Simulation summary

Q: What does DFT-PBEsol give for Pt2Pb5 in R-3m?
A: The B0 is 70 GPa.

Task: estimate the DFT-r2SCAN result for Na3Tl2InO6 (sodium thallium indium oxide) in C2/m, #12.
Answer: B0 94 GPa

Task: estimate the optB88-vdW result for rhombohedral AlO3Pr.
Answer: B0 193 GPa

Q: What does DFT-r2SCAN give for Sc3AlO (scandium aluminum oxide) in Pm-3m, #221?
A: The B0 is 109 GPa.

Q: What does DFT-r2SCAN give for HfTiO4 (hafnium titanium oxide) in P21212, #18?
A: The B0 is 219 GPa.
In the lab, HfTiO4 (columbite-type (alpha-PbO2), disordered cations, Pbcn) shows a bulk modulus of 147 GPa (ceramic, 300 K, high-pressure x-ray diffraction).

Task: estimate the DFT-r2SCAN result for Se2Te7 in P2/c, #13.
Answer: B0 11 GPa

Task: estimate the PBEsol, Reuss's bound at 300 K, on the crystal relaxed again in that result for honeycomb IrLi2O3.
Answer: B0 105 GPa
As measured, it has a bulk modulus of 106 GPa (single crystal, synchrotron single-crystal XRD to 3.8 GPa).

Task: estimate the DFT-r2SCAN result for As3Rh6ScSi in P-6m2, #187.
Answer: B0 208 GPa

Q: What does DFT-r2SCAN give for La3ON2 in P-3m1?
A: The B0 is 130 GPa.

Task: estimate the DFT-r2SCAN result for the La-Lu-Bi compound LaLuBi2 in P4/mmm, #123.
Answer: B0 54 GPa

Q: What does DFT-r2SCAN give for Ge3Si in P-4m2, #115?
A: The B0 is 78 GPa.

Task: estimate the PET-OMat-S (machine-learned potential) result for In5P4Sb in I-4, #82.
Answer: B0 52 GPa

Task: estimate the DFT-PBEsol result for the Ti-Ta-Mo compound TiTaMo6 in Amm2, #38.
Answer: B0 250 GPa

Task: estimate the DFT-r2SCAN result for AgO4Te in Pca21, #29.
Answer: B0 104 GPa

Task: estimate the r²SCAN+rVV10 result for Ga2S4Sb in P4/nnc, #126.
Answer: B0 30 GPa

Task: estimate the DFT-PBEsol result for the Hf-Zr-Pt-Li compound Hf3Zr3PtLi in R3, #146.
Answer: B0 111 GPa

Task: estimate the Stillinger-Weber (force field) result for Hg4S3Te in P-4m2, #115.
Answer: B0 59 GPa

Q: What does DFT-PBEsol give for BeZn6Te7 (beryllium zinc telluride) in R3, #146?
A: The B0 is 52 GPa.

Task: estimate the DFT-r2SCAN result for ZnCr2Se4 in Fd-3m.
Answer: B0 78 GPa
In the lab, it shows a bulk modulus of 74.2 GPa (powder, 300 K, synchrotron XRD in diamond anvil cell).

Task: estimate the DFT-r2SCAN result for LiInW2O8 in C2/c.
Answer: B0 101 GPa

Q: What does r²SCAN+U give for Sr2ErMoO6 in P21/c?
A: The B0 is 149 GPa.

Task: estimate the SOGGA result for Pd2AuAl in P4/mmm.
Answer: B0 187 GPa

Task: estimate the DFT-r2SCAN result for Sc3Ge4 (scandium germanide) in Cmcm, #63.
Answer: B0 91 GPa

Task: estimate the DFT-r2SCAN result for the Fe-Ga compound FeGa3 in P42/mnm, #136.
Answer: B0 118 GPa